[r2SCAN meta-GGA] Hf5In (Cmmm) (remark: metallic, and in good metals electrons carry most of the heat): K/μ = 2.26, longitudinal sound velocity = 3.65 km/s, v_t = 1.92 km/s, average sound velocity = 2.15 km/s, Debye temp. = 229 K, minimum lattice thermal conductivity κ_min = 0.53 W m-1 K-1
[r2SCAN+U] trigonal MnO6PdTe (P-31c): K/μ = 2.06, longitudinal sound velocity = 5.93 km/s, v_t = 3.22 km/s, average sound velocity = 3.59 km/s, Debye temp. = 472 K, minimum lattice thermal conductivity κ_min = 1.3 W m-1 K-1
[r2SCAN+U] La3Al2VO9 (C2/m): K/μ = 1.75, longitudinal sound velocity = 7.41 km/s, v_t = 4.22 km/s, average sound velocity = 4.69 km/s, Debye temp. = 624 K, minimum lattice thermal conductivity κ_min = 1.8 W m-1 K-1
[r2SCAN meta-GGA] Ba12Cl5F19 (P-62m): K/μ = 2.54, longitudinal sound velocity = 4.14 km/s, v_t = 2.10 km/s, average sound velocity = 2.36 km/s, Debye temp. = 257 K, minimum lattice thermal conductivity κ_min = 0.62 W m-1 K-1
[r2SCAN meta-GGA] cubic O2Si (I-43m): K/μ = 0.81, longitudinal sound velocity = 5.40 km/s, v_t = 3.69 km/s, average sound velocity = 4.02 km/s, Debye temp. = 450 K, minimum lattice thermal conductivity κ_min = 1.0 W m-1 K-1; vs experiment: O2Si (C2/c): mean speed of sound 5.042 km/s (measured elastic constants); O2Si (amorphous): longitudinal speed of sound 5.93 km/s, transverse speed of sound 3.75 km/s (approximate); O2Si (quartz, P3121): Debye temperature 560 K (single crystal, low-temperature limit)
[r2SCAN meta-GGA] monoclinic Ni3Sr2Zn2 (C2/m) (remark: metallic, and in good metals electrons carry most of the heat): K/μ = 2.32, longitudinal sound velocity = 4.04 km/s, v_t = 2.11 km/s, average sound velocity = 2.36 km/s, Debye temp. = 256 K, minimum lattice thermal conductivity κ_min = 0.61 W m-1 K-1
[r2SCAN meta-GGA] rhombohedral Ag3F8Pd (R-3m) (remark: metallic, and in good metals electrons carry most of the heat): K/μ = 4.25, longitudinal sound velocity = 3.97 km/s, v_t = 1.68 km/s, average sound velocity = 1.90 km/s, Debye temp. = 236 K, minimum lattice thermal conductivity κ_min = 0.71 W m-1 K-1
[r2SCAN+U] tetragonal Mg(VO)2(PO4)2·4H2O (I4/m): K/μ = 2.42, longitudinal sound velocity = 6.81 km/s, v_t = 3.52 km/s, average sound velocity = 3.94 km/s, Debye temp. = 549 K, minimum lattice thermal conductivity κ_min = 1.7 W m-1 K-1
[r2SCAN meta-GGA] tetragonal GaHfIr4Zn2 (P4/mmm) (remark: metallic, and in good metals electrons carry most of the heat): K/μ = 2.30, longitudinal sound velocity = 4.77 km/s, v_t = 2.50 km/s, average sound velocity = 2.80 km/s, Debye temp. = 342 K, minimum lattice thermal conductivity κ_min = 0.91 W m-1 K-1
[r2SCAN meta-GGA] orthorhombic Al4BaO7 (Pnma): K/μ = 1.59, longitudinal sound velocity = 6.37 km/s, v_t = 3.73 km/s, average sound velocity = 4.13 km/s, Debye temp. = 515 K, minimum lattice thermal conductivity κ_min = 1.3 W m-1 K-1
[r2SCAN meta-GGA] orthorhombic Ge3Li2Nd2 (Cmcm) (remark: metallic, and in good metals electrons carry most of the heat): K/μ = 1.30, longitudinal sound velocity = 4.74 km/s, v_t = 2.92 km/s, average sound velocity = 3.22 km/s, Debye temp. = 350 K, minimum lattice thermal conductivity κ_min = 0.78 W m-1 K-1
[r2SCAN meta-GGA] hexagonal Pd2SbTe (P-6m2) (remark: metallic, and in good metals electrons carry most of the heat): K/μ = 3.79, longitudinal sound velocity = 4.03 km/s, v_t = 1.78 km/s, average sound velocity = 2.01 km/s, Debye temp. = 216 K, minimum lattice thermal conductivity κ_min = 0.55 W m-1 K-1
[r2SCAN meta-GGA] hexagonal Fe3GaGe2 (P6/mmm) (remark: metallic, and in good metals electrons carry most of the heat): K/μ = 1.65, longitudinal sound velocity = 5.64 km/s, v_t = 3.27 km/s, average sound velocity = 3.63 km/s, Debye temp. = 442 K, minimum lattice thermal conductivity κ_min = 1.1 W m-1 K-1
[r2SCAN meta-GGA] tetragonal Fe4NbTi5 (P4/mmm) (remark: metallic, and in good metals electrons carry most of the heat): K/μ = 2.02, longitudinal sound velocity = 6.78 km/s, v_t = 3.70 km/s, average sound velocity = 4.13 km/s, Debye temp. = 514 K, minimum lattice thermal conductivity κ_min = 1.4 W m-1 K-1
[r2SCAN meta-GGA] cubic Nb6SnTe (Pm-3) (remark: metallic, and in good metals electrons carry most of the heat): K/μ = 2.09, longitudinal sound velocity = 5.66 km/s, v_t = 3.06 km/s, average sound velocity = 3.41 km/s, Debye temp. = 384 K, minimum lattice thermal conductivity κ_min = 0.94 W m-1 K-1
[r2SCAN meta-GGA] Ti5Pt4Ga (P4/mmm) (remark: metallic, and in good metals electrons carry most of the heat): K/μ = 1.92, longitudinal sound velocity = 5.16 km/s, v_t = 2.86 km/s, average sound velocity = 3.19 km/s, Debye temp. = 381 K, minimum lattice thermal conductivity κ_min = 0.98 W m-1 K-1
[r2SCAN+rVV10] BaBi2S4 (Cc): K/μ = 1.98, longitudinal sound velocity = 2.80 km/s, v_t = 1.54 km/s, average sound velocity = 1.72 km/s, Debye temp. = 170 K, minimum lattice thermal conductivity κ_min = 0.36 W m-1 K-1
[r2SCAN meta-GGA] monoclinic Ni6ZnZr2 (C2/m) (remark: metallic, and in good metals electrons carry most of the heat): K/μ = 2.44, longitudinal sound velocity = 5.76 km/s, v_t = 2.97 km/s, average sound velocity = 3.32 km/s, Debye temp. = 421 K, minimum lattice thermal conductivity κ_min = 1.2 W m-1 K-1
[r2SCAN meta-GGA] trigonal Ag6F14Zn3 (P3): K/μ = 4.37, longitudinal sound velocity = 3.72 km/s, v_t = 1.56 km/s, average sound velocity = 1.76 km/s, Debye temp. = 221 K, minimum lattice thermal conductivity κ_min = 0.68 W m-1 K-1
[r2SCAN meta-GGA] Ca4RhAu3 (R-3m) (remark: metallic, and in good metals electrons carry most of the heat): K/μ = 2.37, longitudinal sound velocity = 3.42 km/s, v_t = 1.78 km/s, average sound velocity = 1.99 km/s, Debye temp. = 210 K, minimum lattice thermal conductivity κ_min = 0.49 W m-1 K-1
[r2SCAN meta-GGA] Ca8N5 (F-43m) (remark: metallic, and in good metals electrons carry most of the heat): K/μ = 2.24, longitudinal sound velocity = 6.12 km/s, v_t = 3.24 km/s, average sound velocity = 3.62 km/s, Debye temp. = 394 K, minimum lattice thermal conductivity κ_min = 0.94 W m-1 K-1
[r2SCAN meta-GGA] orthorhombic AgAuSrZn2 (Imm2) (remark: metallic, and in good metals electrons carry most of the heat): K/μ = 4.02, longitudinal sound velocity = 3.25 km/s, v_t = 1.40 km/s, average sound velocity = 1.58 km/s, Debye temp. = 170 K, minimum lattice thermal conductivity κ_min = 0.44 W m-1 K-1
[r2SCAN+U] orthorhombic BaDyFe2O5 (Pmma): K/μ = 2.25, longitudinal sound velocity = 5.70 km/s, v_t = 3.01 km/s, average sound velocity = 3.37 km/s, Debye temp. = 426 K, minimum lattice thermal conductivity κ_min = 1.2 W m-1 K-1
[r2SCAN+U] BiNi2FeO6 (R3): K/μ = 2.24, longitudinal sound velocity = 6.29 km/s, v_t = 3.33 km/s, average sound velocity = 3.72 km/s, Debye temp. = 498 K, minimum lattice thermal conductivity κ_min = 1.5 W m-1 K-1
[r2SCAN meta-GGA] perovskite BiO3Sr: K/μ = 2.19, longitudinal sound velocity = 5.15 km/s, v_t = 2.74 km/s, average sound velocity = 3.06 km/s, Debye temp. = 366 K, minimum lattice thermal conductivity κ_min = 0.95 W m-1 K-1
[r2SCAN meta-GGA] Ta3V2B6 (Cmmm) (remark: metallic, and in good metals electrons carry most of the heat): K/μ = 1.27, longitudinal sound velocity = 7.50 km/s, v_t = 4.65 km/s, average sound velocity = 5.12 km/s, Debye temp. = 711 K, minimum lattice thermal conductivity κ_min = 2.0 W m-1 K-1
[r2SCAN meta-GGA] orthorhombic RhSbSe (Pca2_1): K/μ = 1.63, longitudinal sound velocity = 5.16 km/s, v_t = 3.00 km/s, average sound velocity = 3.32 km/s, Debye temp. = 364 K, minimum lattice thermal conductivity κ_min = 0.84 W m-1 K-1
[r2SCAN meta-GGA] β-TaON (P21/c): K/μ = 2.06, longitudinal sound velocity = 6.63 km/s, v_t = 3.60 km/s, average sound velocity = 4.02 km/s, Debye temp. = 543 K, minimum lattice thermal conductivity κ_min = 1.6 W m-1 K-1
[r2SCAN meta-GGA] orthorhombic Ba4Ir2O10Ru (Cmc2_1): K/μ = 2.38, longitudinal sound velocity = 4.65 km/s, v_t = 2.41 km/s, average sound velocity = 2.70 km/s, Debye temp. = 327 K, minimum lattice thermal conductivity κ_min = 0.87 W m-1 K-1
[r2SCAN meta-GGA] monoclinic Al5V4 (C2/m) (remark: metallic, and in good metals electrons carry most of the heat): K/μ = 1.38, longitudinal sound velocity = 7.39 km/s, v_t = 4.48 km/s, average sound velocity = 4.96 km/s, Debye temp. = 602 K, minimum lattice thermal conductivity κ_min = 1.5 W m-1 K-1
[r2SCAN meta-GGA] orthorhombic CO5Y2 (Cmcm): K/μ = 2.43, longitudinal sound velocity = 6.82 km/s, v_t = 3.52 km/s, average sound velocity = 3.94 km/s, Debye temp. = 510 K, minimum lattice thermal conductivity κ_min = 1.5 W m-1 K-1
[r2SCAN meta-GGA] orthorhombic La2O5Sr2 (Cmce): K/μ = 2.32, longitudinal sound velocity = 5.29 km/s, v_t = 2.76 km/s, average sound velocity = 3.09 km/s, Debye temp. = 366 K, minimum lattice thermal conductivity κ_min = 0.95 W m-1 K-1